Computed values

crystal & symmetry & system & theory & remark & formation energy [eV/atom] & observed \\
\hline
TbPd2Ge2 & I4/mmm & - & DFT-r2SCAN & - & -0.85 & - \\
PbPd$_{3}$ & Pm-3m, #221 & - & vdW-DF3-opt2 & doubtful: it includes the strain energy of another functional's geometry & -0.29 & formation enthalpy -118.4 kJ/mol (high-temperature direct synthesis calorimetry) \\
CdHCl$_{3}$ & P2$_{1}$/m, #11 & - & r2SCAN+rVV10 & - & -1.09 & - \\
Cu$_{2}$CdCo$_{6}$Si$_{3}$ & Cmmm, #65 & - & DFT-HSE06 & doubtful: it includes the strain energy of another functional's geometry & 0.06 & - \\
OsKO$_{3}$ & R-3, #148 & - & DFT-r2SCAN & - & -1.41 & - \\
NiPt$_{2}$W & I-4m2, #119 & - & PET-OMat-S (machine-learned potential) & - & -0.20 & - \\
Ga$_{4}$In$_{3}$P$_{6}$As & Cm, #8 & - & DFT-PBEsol & - & -0.29 & - \\
GaZnMg & I4mm, #107 & - & DFT-r2SCAN & - & 0.00 & - \\
Ga$_{6}$Ni$_{5}$ & Immm, #71 & - & DFT-r2SCAN & - & -0.37 & - \\
ordered Rb$_{0.5}$Na$_{0.5}$SbS$_{2}$ & C2, #5 & - & DFT-r2SCAN & - & -0.81 & - \\
Al$_{3}$AuZr$_{2}$ & R-3m, #166 & - & MS2 & - & -0.68 & - \\
MgSi$_{23}$ & Pm-3n, #223 & - & DFT-r2SCAN & - & 0.12 & - \\
Au8Sb & I4/mmm & - & DFT-r2SCAN & - & 0.06 & - \\
AlSc$_{2}$Ca$_{2}$Se$_{6}$ & C2/m, #12 & - & DFT-HSE06 & - & -1.76 & - \\
HfB12 & Fm-3m & - & DFT-r2SCAN & - & -0.20 & - \\
Ru$_{3}$WTa$_{6}$ & P2$_{1}$/m, #11 & - & DFT-r2SCAN & - & -0.33 & - \\
NbSe2Br2 & C2/m & - & DFT (LDA) & doubtful: it includes the strain energy of another functional's geometry & -0.97 & - \\
Ru$_{2}$BaSbP & I4mm, #107 & - & BLYP & doubtful: it includes the strain energy of another functional's geometry & -0.64 & - \\
Al$_{5}$Mn$_{6}$Cr & Cmmm, #65 & - & DFT-r2SCAN & - & -0.26 & - \\
ZrK$_{2}$As$_{2}$S$_{6}$ & P-3, #147 & - & r2SCAN+rVV10 & - & -1.08 & - \\
Mn4RhS8 & C2/m & - & DFT-r2SCAN & - & -0.80 & - \\
Hf$_{5}$Sc$_{2}$N$_{7}$ & R-3m, #166 & spin-paired calculation & DFT-r2SCAN & - & -2.02 & - \\
ZrMg & P-3m1, #164 & - & DFT-r2SCAN & - & 0.04 & - \\
Ga$_{2}$Ni$_{2}$Sr & I4/mmm, #139 & - & DFT (LDA) & doubtful: it includes the strain energy of another functional's geometry & -0.41 & - \\
Cu$_{6}$Pd$_{5}$Fe & Immm, #71 & - & DFT-r2SCAN & - & -0.08 & - \\
PdRhNi & I4mm, #107 & - & DFT-r2SCAN & - & 0.03 & - \\
3R-MoSe$_{2}$ & - & - & HSE06+D3(BJ) & doubtful: it includes the strain energy of another functional's geometry & -0.74 & MoSe2 (P63/mmc): formation enthalpy -234.4 kJ/mol (298 K, fluorine combustion calorimetry) \\
Ga$_{2}$CuRh$_{4}$Co & P4/mmm, #123 & - & DFT-r2SCAN & - & -0.40 & - \\
Ta5Cr4Al & P4/mmm & - & DFT-r2SCAN & - & 0.03 & - \\
RuCoSrO$_{5}$ & C2/c, #15 & - & r2SCAN+U & - & -1.77 & - \\
MoSTe & C2/m, #12 & - & DFT-r2SCAN & doubtful: it includes the strain energy of another functional's geometry & -0.41 & - \\
FeSe$_{2}$ & Cmce, #64 & - & r2SCAN+rVV10 & - & -0.24 & FeSe2 (Pnnm): formation enthalpy -109 kJ/mol (at 298 K) \\